Calculated properties

Calculations on Na$_{2}$H$_{2}$S$_{3}$O$_{10}$F$_{2}$ [P2$_{1}$2$_{1}$2] with r²SCAN+rVV10 yield a calculated least direct gap of 6.65 eV.
With DFT-HSE06, we obtain for Zn$_{2}$PoO$_{3}$Br$_{2}$ [Pccn] a calculated least direct gap of 4.34 eV.
Calculations on Cs5Na3Se4 [R3] with DFT-PBE yield a calculated least direct gap of 1.76 eV.
Calculations on cobalt(III) oxyfluoride [Pnma] (without spin polarization) with r²SCAN+U yield a calculated least direct gap of 1.73 eV.
Calculations on ordered Ge$_{0.875}$Si$_{0.125}$AsSe [Fdd2] with DFT-HSE06 yield a calculated least direct gap of 2.22 eV.
With DFT-HSE06, we obtain for Bi$_{2}$AlI$_{5}$ [P2$_{1}$/m] a calculated least direct gap of 1.81 eV.
With DFT-HSE06, we obtain for PbCl2 [Fm-3m] a calculated least direct gap of 5.07 eV and a calculated band gap with spin-orbit coupling of 3.58 eV. Experiment gives PbCl2 (Pnma) a band gap of 4.86 eV (probably a direct gap, at an unstated temperature, from optical spectra, on microcrystals embedded in NaCl). Experiment gives PbCl2 (orthorhombic, Pnma) a band gap of 4.86 eV (5 K, from n=1 and n=2 excitons, assumed hydrogenic, exciton series).
Calculations on CdPt3O6 [Cmmm] with DFT-HSE06 yield a calculated least direct gap of 1.21 eV and a calculated band gap with spin-orbit coupling of 1.11 eV.
With DFT-HSE06, we obtain for inverse spinel magnesium orthostannate [Imma] a calculated least direct gap of 4.53 eV, a density of 4.77 g/cm³ and an energy above competing phases of 10 meV/atom. Experiment gives Mg2SnO4 (spinel, Fd-3m) a density of 4.864 g/cm³ (X-ray density).
Calculations on NaNi2O4 [P21/m] with r²SCAN+U yield a calculated least direct gap of 0.56 eV.
With HSE06+D3, we obtain for B$_{2}$Se$_{2}$S [Cmcm] a calculated least direct gap of 2.23 eV, a density of 3.59 g/cm³ and an energy above competing phases of 171 meV/atom.
With r²SCAN+rVV10, we obtain for BeGa$_{2}$As$_{2}$I$_{2}$ [P$\bar{4}$2$_{1}$m] a calculated least direct gap of 1.94 eV.
Calculations on caesium manganese chloride [R$\bar{3}$m] with DFT-r2SCAN yield a calculated least direct gap of 3.48 eV.
Calculations on Lu$_{2}$SnTe$_{4}$ [C2/m] with r²SCAN+rVV10 yield a calculated least direct gap of 1.25 eV.
With DFT-HSE06, we obtain for 2H-molybdenum sulfoselenide a calculated least direct gap of 2.00 eV.
Calculations on TlPbOBr [P4/nmm] with HSE06+D3 yield a calculated least direct gap of 1.26 eV, a density of 8.58 g/cm³ and an energy above competing phases of 58 meV/atom.
With DFT-HSE06, we obtain for RbSb [P2$_{1}$2$_{1}$2$_{1}$] a calculated least direct gap of 1.13 eV. When it is measured, the band gap is 0.88 eV.
Calculations on Cd(OH)2 [Cm] with r²SCAN+D4 yield a calculated least direct gap of 2.41 eV.
Calculations on K$_{2}$Ca$_{3}$Ge$_{8}$ [R$\bar{3}$m] with DFT-HSE06 yield a calculated least direct gap of 1.21 eV.
With DFT-HSE06, we obtain for RbAl(SeO$_{4}$)$_{2}$ [P$\bar{1}$] a calculated least direct gap of 6.01 eV.
With DFT-r2SCAN, we obtain for ordered Mg$_{0.25}$Zn$_{0.75}$Se [I$\bar{4}$2m] a calculated least direct gap of 2.18 eV.
Calculations on Tl$_{2}$MgO$_{2}$ [P$\bar{3}$m1] with DFT-HSE06 yield a calculated least direct gap of 2.14 eV.
With DFT-HSE06, we obtain for strontium disulfide [I4/mcm] a calculated least direct gap of 2.98 eV, a density of 3.50 g/cm³ and an energy above competing phases of 30 meV/atom.
With DFT-HSE06, we obtain for gallium orthoniobate [C2/m] a calculated least direct gap of 5.41 eV.